{"compound": "CrAu3", "space_group": "Pm-3m", "method": "r²SCAN", "net magnetization [μB/atom]": 1.15}
{"compound": "tetragonal AgMg₂AlSe₄", "space_group": "I4̄2m, tetragonal", "system": "(110) facet, terminated by AgAlSe₂ over Se and, on the other side, terminated by Se over 2 Mg", "method": "r2SCAN+rVV10", "average surface formation energy [J m⁻²]": 0.61, "energy of filled surface states above the top of the valence band [eV]": 0.12, "average tensile surface stress (τ_11 + τ_22)/2 [N/m]": 0.4}
{"compound": "tetragonal NbBe₁₂", "space_group": "I4/mmm, tetragonal", "system": "(110) facet, terminated by half a plane of Be over 2 Be and 2 Be", "method": "r²SCAN", "surface energy [J m⁻²]": 2.55}
{"compound": "cubic Gd₃ZnO", "space_group": "Pm3̄m, cubic", "system": "(100) facet, terminated by GdZn over Gd₂O", "method": "r²SCAN", "workfunction [eV]": 2.51}
{"compound": "orthorhombic Sr₅LaZn₆", "space_group": "Cmmm, orthorhombic", "method": "r²SCAN", "elastic stiffness C11 [GPa]": 61.3, "elastic stiffness C12 [GPa]": 13.4, "elastic stiffness C13 [GPa]": 19.2, "elastic stiffness C22 [GPa]": 60.8, "elastic stiffness C23 [GPa]": 18.5, "elastic stiffness C33 [GPa]": 57.4}
{"compound": "hexagonal Y₃NiZn₃Ge₂", "space_group": "P6̄2m, hexagonal", "method": "r²SCAN", "ρλ figure of merit along the worst transport axis [×10⁻¹⁶ Ω m²]": 27.7}
{"compound": "Hf2SSe3", "space_group": "P-3m1", "method": "HSE", "calculated electronic band gap [eV]": 1.23, "expt.": "Hf2SSe3 (alloy, P-3m1): band gap = 1.35 eV (300 K, optical absorption edge)"}
{"compound": "Rh4AuGa3", "space_group": "P4/mmm", "method": "r²SCAN", "ε_1 at 633 nm": 1.3, "imaginary dielectric function ε_2(633 nm)": 22}
{"compound": "SiO₂(001) [P4₁2₁2]/ScTaO₄(010) [P2/c] heterojunction", "method": "r2SCAN+rVV10 with HSE06 band edges", "VBO (SiO₂ − ScTaO₄) [eV]": -0.480, "CBO (SiO₂ − ScTaO₄) [eV]": 1.28}
{"compound": "hexagonal YHfPt₄Ge₂", "space_group": "P6̄m2, hexagonal", "method": "GGA-PBEsol", "remark": "without LO-TO splitting", "highest Γ-point phonon frequency [cm-1]": 203}
{"compound": "monoclinic Rb₃Ca₂VMo₂O₁₂", "space_group": "C2, monoclinic", "method": "DD-RSH-CAM with spin-orbit coupling", "calculated electronic band gap [eV]": 6.76}
{"compound": "Al(110) [Fm3̄m] on AgAlS₂(101) [I4̄2d]", "method": "r2SCAN+rVV10", "remark": "this method failed a lab check: work of separation", "ideal work of separation [J m⁻²]": 1.36}
{"compound": "triclinic BaY₂Si₂O₇F₂", "space_group": "P1̄, triclinic", "system": "La_Ba center", "method": "HSE", "(2-/3-) level relative to the valence band maximum [eV]": 6.92, "(2-/3-) level's depth below the conduction band minimum [eV]": 0.01}
{"compound": "orthorhombic MgCrB₁₄", "space_group": "Imma, orthorhombic", "method": "HSE", "calculated electronic band gap [eV]": 0.06}
{"compound": "Ir5PtIn3SnS4", "space_group": "P2", "method": "HSE", "net magnetization [μB/atom]": 0.00}
{"compound": "tetragonal Cs₂TeCl₄I₂", "space_group": "I4/mmm, tetragonal", "method": "PET-OMat-S (machine-learned potential)", "average volume per atom [Å3/atom]": 40.5}
{"compound": "monoclinic cysteine (C₃H₇NO₂S)", "space_group": "P2₁/c, monoclinic", "method": "r2SCAN+rVV10", "enthalpy of formation [eV/atom]": -0.46}
{"compound": "monoclinic Fe₃CoB₄", "space_group": "Pm, monoclinic", "method": "r2SCAN + spin-orbit coupling", "orbital magnetic moment of cobalt with spins along the b axis [Bohr magnetons]": 0.010, "m_orb(Co) for M ∥ [1 0 −0.01] [Bohr magnetons]": 0.001}
{"compound": "orthorhombic TiWCoCu", "space_group": "Pmmm, orthorhombic", "system": "-1% [001] uniaxial strain", "method": "r²SCAN", "softest optical mode frequency at q = 0 (negative if unstable) [cm-1]": 134.5}
{"compound": "orthorhombic GaAl₂PAs₂", "space_group": "Immm, orthorhombic", "system": "(100) facet, thickness t = 5.4 Å", "method": "vdW-DF-cx", "workfunction [eV]": 4.59}
{"compound": "MnRh8Pt2", "space_group": "C2/m", "method": "r²SCAN", "⟨V_Bader⟩(Mn) [Å^3]": 9.8, "⟨V_Bader⟩(Rh) [Å^3]": 14.1, "⟨V_Bader⟩(Pt) [Å^3]": 15.7}
{"compound": "triclinic C₆H₁₂S₂", "space_group": "P1̄, triclinic", "method": "HSE06+D3(BJ)", "remark": "doubtful", "hole effective mass (harmonic mean over directions) [mₑ]": 5.569}
{"compound": "rhombohedral Na₂InAlF₆", "space_group": "R3, rhombohedral", "method": "HSE", "calculated electronic band gap [eV]": 4.68}
{"compound": "Pt₂Ge₃(100) [Pnma] on LiO(0001) [P6₃/mmc]", "method": "r2SCAN+rVV10", "shortest interfacial contact distance [Å]": 2.33, "potential step due to the interface dipole [eV]": 1.78}
{"compound": "glassy Ga–Ge–Te–Se (11 at.% Ga, 31 at.% Ge, 10 at.% Te and 48 at.% Se)", "method": "r2SCAN with HSE06's shift", "remark": "a learned potential made the glass", "refractive index at 1550 nm": 2.993}
{"compound": "tetragonal Rb₂SeCl₄IBr", "space_group": "I4mm, tetragonal", "method": "PBEsol+D3(BJ)-ATM", "one-third of the trace of the high-frequency dielectric tensor": 4.792, "orientationally averaged refractive index in the long-wavelength limit": 2.189}
{"compound": "Y4PtGa12", "space_group": "Im-3m", "method": "r²SCAN", "shear modulus G [GPa]": 61.7, "elastic modulus [GPa]": 150, "Poisson's coefficient ν": 0.22, "volumetric mass density [g/cc]": 7.31, "K [GPa]": 88.4, "elastic anisotropy (universal index)": 0.00}
{"compound": "rhombohedral Rb₄CaPu₃O₈", "space_group": "R3̄m, rhombohedral", "method": "r2SCAN+U", "Ca 3d PDOS at E_F (states/eV/Ca atom)": 0.006, "Pu 6d PDOS at E_F (states/eV/Pu atom)": 0.034, "Pu 5f PDOS at E_F (states/eV/Pu atom)": 1.28, "O 2p PDOS at E_F (states/eV/O atom)": 0.045}
{"compound": "OII-hafnium oxide", "system": "Sr_Hf center, substituted fraction x = 1/16", "method": "MACE-MPA-0 (machine-learned potential)", "substitution energy [eV]": 6.54}
{"compound": "orthorhombic LiEr₄Ge₄", "space_group": "Pnma, orthorhombic", "method": "a learned potential, quasi-harmonic to first order, on a structure that the potential relaxed and DFT didn't", "axial thermal expansivity (1/c)(dc/dT) at 300 K from an ML potential [ppm/K]": 9.3}
{"compound": "amorphous Si54La46 oxynitride with 40% N", "method": "HSE", "remark": "a learned potential made the glass", "calculated bandgap with tail states [eV]": 4.106}
{"compound": "LiNbO3-type zinc metastannate", "space_group": "R3c, rhombohedral", "method": "r²SCAN", "highest polar longitudinal optical phonon frequency [cm-1]": 705}